Cs2MnF5 (space group Cmc21, no. 36) by PBE+U → mass per unit volume 3.66 g/cc
Cu2PtCl6 (space group R-3) by r2SCAN+rVV10 → net magnetization 0.00 Bohr magnetons per atom
ilmenite-type sodium niobium oxide, (10-11) surface plane, 8.9 Å film by PBE → CBM depth below vacuum 2.59 eV
NiMn2F6 (space group P-31m, no. 162) by PBE → cell volume per atom 12.4 Å³/atom
NaReH8 (space group Amm2, no. 38) by r²SCAN → net magnetization 0.00 Bohr magnetons per atom
STO (space group P63/mmc, no. 194), neutral Ti vacancy (site 1 of 2), 30-atom cell, from the pure elements by r²SCAN (remark: doubtful: it includes the strain energy of another functional's geometry) → ΔEf 15.33 eV
Rb4PdBr2 (space group I-42d, no. 122) by r2SCAN+rVV10 → cell volume per atom 37.0 Å³/atom
SiSn (space group Imm2, no. 44), (100) surface plane, 8.4 Å film, hydrogen-capped by PET-OMat-S (machine-learned potential) → surface energy referenced to the bulk and molecular H2 0.124 J/m2
TaMoSe4, ultrathin sheet, -3% uniaxial strain in its plane, at right angles to a shortest lattice vector by PBE → min. optical phonon freq. at Γ (imag. as negative) -54.16 cm-1
CsCoO2 (space group Fdd2, no. 43) by r2SCAN+U → formation enthalpy -1.38 eV/atom
K2MgHfO4 (space group C2/m, no. 12), -1% uniaxial strain along [001] by PBE0@PBE → calculated VBM–CBM gap 6.32 eV
SnGeC2 (space group P-4m2, no. 115) by PBEsol → mass per unit volume 6.468 g/cc, mean nearest-neighbour (NN) spacing 2.046 Å, a-axis lattice constant 3.385 Å, c-axis length 4.827 Å, mean bond length at the Ge site for 4-fold coordination 2.010 Å
Ba3Ga2O5Cl2 (space group I4/mmm, no. 139) by HSE06 → calculated VBM–CBM gap 2.82 eV
InBN2 (space group P-4m2, no. 115), -0.5% biaxial strain in the (001) plane by PBE → calculated VBM–CBM gap 0.66 eV
cubic gallium(III) arsenide by PBE+D3 → calculated minimum vertical band gap 0.260 eV [observed: band gap = 1.42 eV (zincblende, 300 K, spectroscopic ellipsometry)]
NaCdBi (space group F-43m, no. 216) by PBEsol → PBEsol orientation-averaged coefficient of linear thermal expansion α at 300 K in the full quasiharmonic approximation 25.8 ×10⁻⁶ K⁻¹, PBEsol percentage of the other modes' thermal expansion cancelled at 300 K by phonons that stiffen on expansion 0.0 %, adiabatic compression heating coefficient at 300 K calculated with PBEsol 14.1 K/GPa